| formula | space group | case | functional | remark | result | measured |
|---|---|---|---|---|---|---|
| B4 Mn3 | Immm | - | B3LYP | - | unit cell dimension a 2.954 Å; unit cell dimension b 3.102 Å; c-axis length 13.005 Å | a = 2.96, b = 3.032, c = 12.86 Å (diffraction, on the paper's own axes) |
| Ag2 Ca1 O4 | I4₁/a | - | r2SCAN shifted to the HSE06 gap | - | calculated absorption edge offset above E_g 0.24 eV; photon energy at which the direct absorption coefficient reaches 10 μm⁻¹ 3.15 eV; direct contribution to the absorption coefficient at 589 nm 0.00 per μm; photovoltaic efficiency limit of a 0.5 μm film from direct optical transitions 7.9 % | - |
| olivine-type Mn₂SiSe₄ | - | T = 600 K | r²SCAN | - | κ_lat 1.0 W m-1 K-1; isotopically pure lattice thermal conductivity 1.0 W m-1 K-1; lattice thermal conductivity including grain-boundary scattering (100 nm grains) 0.90 W m-1 K-1; phonon thermal diffusivity 0.58 mm²/s; C_V/V 1.77 MJ/(m³ K); heat-capacity-weighted anharmonic phonon linewidth as a percentage of frequency 6.0 | - |
| Ca1 O8 Te1 Zr2 | Cmmm | V(Ca), under the most favorable growth conditions for the defect | r2SCAN with HSE06 band edges | further charges may be stable | defect formation energy of the +2 charge state for E_F at the valence band edge 2.79 eV; defect formation energy of the 0 charge state for E_F at the valence band edge 4.22 eV; defect formation energy of the -1 charge state for E_F at the valence band edge 5.15 eV; defect formation energy of the -2 charge state for E_F at the valence band edge 6.54 eV | - |